Simulation summary

Formula & Symmetry & System & experimental value & Theory & Remark & Result \\
\hline
monoclinic Fe$_2$Al$_2$O$_8$H$_3$ & Pm & - & - & r²SCAN+rVV10 & - & volume 8 Å³/atom \\
rhombohedral Sn$_2$SeI$_2$ & R-3m & - & - & r²SCAN+rVV10 & - & density 5.47 g/cm³; energy above competing phases 29 meV/atom; cohesive energy 2.98 eV/atom \\
B2 TaRu & Pm-3m & no spin & - & r²SCAN & - & formation energy -0.3 eV/atom \\
cubic Ru$_2$TaLi & Fm-3m & - & - & r²SCAN & - & formation energy -0.2 eV/atom \\
Ag3Pd5O12 & Immm & - & - & r²SCAN & - & formation energy -0.4 eV/atom \\
AgAlS2 & P3m1 & - & - & r²SCAN+rVV10 & - & formation energy -0.8 eV/atom \\
YCu & Pm-3m & - & - & PET-OMAD-S (machine-learned potential) & - & volume 20 Å³/atom \\
β-GaSe & - & two-dimensional crystal, layer number N = 1 & - & PET-MAD-S 1.6+D3(BJ) (machine-learned potential) & - & cleavage energy 0.3 J/m2 \\
monoclinic SnHg$_2$Cl$_6$ & C2/m & - & - & the Bethe-Salpeter equation (on r²SCAN's bands) & - & binding energy of the lowest singlet exciton by the Bethe-Salpeter equation 0.449 eV; height of the first bright exciton above the lowest singlet 0.000 meV; separation of the lowest singlet from the first that isn't dark 0.000 meV; total oscillator strength of the first bright exciton 3.88 per nm³; best-polarised oscillator strength of the first bright exciton 11.6 per nm³; height of the lowest singlet exciton above the lowest triplet 432.6 meV \\
orthorhombic HfTeSe & Pnma & (001) face & - & r²SCAN & - & surface energy 0.0 J/m2 \\
rhombohedral PbGeS$_2$ & R-3m & - & - & HSE & - & theoretical least direct gap 0.48 eV \\
TlSe & Pm-3m & - & TlSe (tetragonal, I4/mcm): formation enthalpy = -61.1 kJ/mol (298 K) & r²SCAN & - & formation energy -0.1 eV/atom \\
SrCa6MgPd2 & Fm-3m & - & - & GGA-PBEsol & - & density 2.68 g/cm³; states at Fermi level 0.67 per eV per atom \\
GaB5P3As3 & P3m1 & Zn substituting for B (site 3 of 5), 1 in 15 & - & r²SCAN & - & substitution energy 0.5 eV \\
cubic K$_2$S & Fm-3m & - & volume = 33.65 Å³/atom (diffraction) & r²SCAN & - & volume 34 Å³/atom \\
cubic Nb & Im-3m & - & C44 = 28.73 GPa (bcc, single crystal, 300 K), Poisson's ratio = 0.38 (annealed), longitudinal speed of sound = 5068 m/s (293 K), transverse speed of sound = 2100 m/s (bcc), Debye temperature = 275 K (compiled low-temperature limit) & LAK & - & elastic constant C44 14.68 GPa; Poisson's ratio (Hill average) 0.428; longitudinal speed of sound in a polycrystal 4.844 km/s; transverse speed of sound in a polycrystal 1.723 km/s; elastic Debye temperature 218.4 K \\
monoclinic TeBr$_2$Cl$_2$ & P2/c & - & - & r²SCAN+rVV10 & - & net magnetic moment 0.0 μB/atom \\
monoclinic SnO$_2$ & Cm & - & SnO2 (rutile, P42/mnm): formation enthalpy = -138.8 kcal/mol & HSE & - & formation energy -1.4 eV/atom \\
orthorhombic MoW$_2$Si$_6$ & C222 & biaxial ε$_∥$ = -1.2%, (010) plane & - & LDA & - & lowest optical phonon at the zone centre (negative if imaginary) 161.0 cm⁻¹ \\
hexagonal PdNa & P6$_3$/mmc & - & - & r²SCAN & - & volume 19 Å³/atom \\
orthorhombic VTiSi$_2$ & Cmmm & (010) face, 4.2 Å slab & - & GGA-PBE & doubtful: it includes the strain energy of another functional's geometry & surface energy 1.2 J/m2 \\
orthorhombic Sr(OH)F·H$_2$O & Pmc2$_1$ & - & - & r²SCAN+rVV10 & - & net magnetic moment 0.0 μB/atom \\
Mg2ZnF6 & P42/mnm & - & - & GGA-PBE & - & density 3.61 g/cm³; energy above competing phases 1 meV/atom; cohesive energy 4.34 eV/atom \\
half-Heusler PdMgSb & - & - & - & LAK & - & volume 22 Å³/atom \\
tetragonal InNaCl$_2$ & P4/mmm & - & - & r²SCAN+rVV10 & - & formation energy -1.5 eV/atom \\
cubic TaKO$_3$ & Pm-3m & biaxial ε$_∥$ = +2.4%, (001) plane & unstrained TaKO3 (cubic perovskite, Pm-3m): highest zone-centre phonon = 838 cm⁻¹ (295 K, infrared reflectance) & GGA-PBEsol & without LO-TO splitting & highest zone-center phonon frequency 533 cm-1 \\
hexagonal Ir$_3$OsZr$_2$ & P-62c & - & - & a learned potential, on a structure that the potential relaxed and DFT didn't & - & volume by a learned potential, on a structure that it relaxed and DFT didn't 16.48 Å³ per atom; formation energy by a learned potential, on a structure that it relaxed and DFT didn't -0.672 eV per atom; energy above rivals by a learned potential, on a structure that it relaxed and DFT didn't 46 meV per atom \\
LiZnGe & P4/nmm & - & - & GGA-PBEsol & - & density 4.92 g/cm³; states at Fermi level 0.24 per eV per atom \\
orthorhombic AlPt$_2$ & Pnma & - & - & GGA-PBE & - & density 15.46 g/cm³; energy above competing phases -10 meV/atom; cohesive energy 5.69 eV/atom; states at Fermi level 0.39 per eV per atom \\
rhombohedral BiSr$_2$SbO$_6$ & R-3 & - & - & HSE & - & volume 15 Å³/atom \\
cubic PtIrLa & P2$_1$3 & - & - & r²SCAN & - & density 12.23 g/cm³; energy above competing phases 373 meV/atom; cohesive energy 6.18 eV/atom; states at Fermi level 0.74 per eV per atom \\
cubic ZnMg$_3$O$_4$ & Pm-3m & biaxial ε$_∥$ = -3%, (001) plane & - & GGA-PBEsol & - & longitudinal speed of sound in a polycrystal 8.743 km/s; transverse speed of sound in a polycrystal 5.143 km/s; elastic Debye temperature 812.3 K \\